First-principles data

tetragonal Yb₅Au₃ (No. 140); r²SCAN; bulk modulus B0: 51 GPa
Be3N2 (P63/mmc), +3% biaxial strain in the (0001) plane, other dimensions held; PET-OMAD-S (machine-learned potential); E_strain: 21.65 meV per atom; average in-plane normal stress (+ tensile, − compressive): 15.76 GPa
cubic InGa₃Sb₄ (No. 215); GGA-PBEsol; lowest Γ-point phonon frequency excluding acoustic modes (imaginary reported as negative): 42.61 cm-1; isotropic average of the lattice thermal conductivity tensor at 300 K: 14.42 W/mK; mean κ_lat of the monoisotopic crystal at T = 300 K: 14.57 W/mK
wolframite InNbO₄; r²SCAN; average volume per atom: 12 Å^3/atom [expt.: volume 11.96 Å³/atom (diffraction)]
CaIr2Ge4 (Pnma); r²SCAN; average volume per atom: 17 Å^3/atom
tetragonal Ca₂Pt₅InAl₂ (No. 127); r²SCAN; per-atom electron population of the occupied Pt(5d) states: 9.2; platinum 5d band centre (filled states only, Fermi level at zero): -3.66 eV; per-atom electron population of the occupied In(5s) states: 1.2; indium 5s band centre (filled states only, Fermi level at zero): -6.31 eV; per-atom electron population of the occupied In(5p) states: 2.4; indium 5p band centre (filled states only, Fermi level at zero): -3.51 eV
orthorhombic Sr₃Ag₂Au₃ (No. 63); r²SCAN; density of states at the Fermi energy including spin-orbit interaction: 0.29 per eV per atom
monoclinic Na₆Tb₈O₁₂(O₂)₃ (No. 14); r2SCAN0; E_form: -2.8 eV/atom
monoclinic LuMoO₄ (No. 15); r2SCAN+U shifted to the HSE06 gap; theoretical absorption onset relative to the band gap: 0.73 eV; direct absorption edge (α = 10 μm⁻¹): 3.95 eV; 589 nm absorption coefficient due to k-conserving transitions: 0.64 per μm; ideal solar cell efficiency for a 0.5 μm thick absorber with direct absorption only: 9.6 %
trigonal VTaP₂ (No. 164); GGA-PBEsol; room-temperature resistivity: 29 μΩ-cm
HgCdS2 (Pna21), holes; HSE06+SOC; 600 K Seebeck coefficient when doped to 1e+18 carriers per cubic centimeter: 658 μV K⁻¹; 600 K Seebeck coefficient when doped to 1e+19 carriers per cubic centimeter: 461 μV K⁻¹; 600 K Seebeck coefficient when doped to 1e+20 carriers per cubic centimeter: 268 μV K⁻¹; 600 K Seebeck coefficient when doped to 1e+21 carriers per cubic centimeter: 105 μV K⁻¹
orthorhombic Tl₂Cu₂SnS₄ (No. 72); GGA-PBEsol; rigidity modulus: 13 GPa; tensile modulus: 35 GPa
zircon-type HfSiO₄, pair made of an aluminum dopant on a silicon site and an aluminum dopant on a silicon site; HSE (remark: the host may rearrange around Al_Si–Al_Si(+2); shallow levels aren't counted); highest charge state in which the defect is stable: 2 e
hexagonal Ti₄InBiN₂ (11-20) surface (No. 187), 4.8 Å slab; GGA-PBEsol; mean density of states in a window of roughly ±0.2 eV centred on EF: 0.666 states/eV per atom
orthorhombic Ca₂Ge; HSE06 with spin-orbit coupling where it matters, at 300 K; density of states effective mass of holes calculated with the HSE06 hybrid functional: 0.68 mₑ
monoclinic Cs₂AmO₂Cl₄ (No. 12); r2SCAN+rVV10; net magnetization: 0.3 μB per atom
monoclinic Rb₂GeTeSe₂ (No. 12); r2SCAN+rVV10; electron mass parallel to the b-axis: 0.82 mₑ; effective electron mass at 3° to the ab-plane normal: 0.89 mₑ; electron m* at 3° relative to the a axis: 1.4 mₑ
α-GeSe (Pnma); rVV10 (remark: without LO-TO splitting); maximum zone-center phonon frequency (no LO-TO splitting): 209 cm-1 [expt.: GeSe (gamma, hexagonal layered, P63mc): highest zone-centre phonon 269 cm⁻¹ (Raman spectroscopy)]
orthorhombic Ca₃Te₂Se (No. 71); r2SCAN+rVV10; electric field gradient (EFG) Vzz at tellurium nuclei: 1.84 ×10²¹ V/m²; asymmetry parameter of the electric field gradient at Te: 0.51; electric field gradient (EFG) Vzz at selenium nuclei: -2.26 ×10²¹ V/m²; asymmetry parameter of the electric field gradient at Se: 0.24
tetragonal Si₃C (No. 115); r2SCAN+SOC (remark: The undoped crystal's own electrons and holes change the coefficient by 10 μV/K or more up to 10²⁰ per cm³ at 300 K, up to 10²¹ at 600 K and up to 10²¹ at 900 K, and the second set's often at heavier doping and lower temperature too. Those values hang on the overlap, and on giving electrons and holes the same relaxation time. r2SCAN can close a real gap. HSE06 gives these bands no gap); thermoelectric power of the undoped crystal at 300 K with density-of-states scattering: 16 μV K⁻¹; thermoelectric power of the undoped crystal at 600 K with density-of-states scattering: -12 μV K⁻¹; thermoelectric power of the undoped crystal at 900 K with density-of-states scattering: -32 μV K⁻¹
hexagonal Ni₂Sn₃ (No. 194); r²SCAN; ε2^inter(0.5 eV): 50; ε2^inter(0.75 eV): 30; ε2^inter(1 eV): 24; ε2^inter(1.25 eV): 21; ε2^inter(1.5 eV): 25; ε2^inter(2 eV): 30
defect stannite ZnGa₂Se₄ (No. 121); r²SCAN; electron effective mass: 0.17 mₑ
tetragonal CsN3 (I4/mcm); r²SCAN; minimum N–N interatomic distance: 1.18 angstrom; shortest Cs–N distance: 3.29 angstrom
triclinic CaSn₂F₆ (No. 2), lithium dopant on a calcium site, Δμ at the growth limit of lowest defect ΔHf; r2SCAN+rVV10 with HSE06 band edges; defect formation energy ΔHD,q (q = +1, EF = EV): 1.02 eV; defect formation energy ΔHD,q (q = 0, EF = EV): 1.68 eV; defect formation energy ΔHD,q (q = -1, EF = EV): 2.97 eV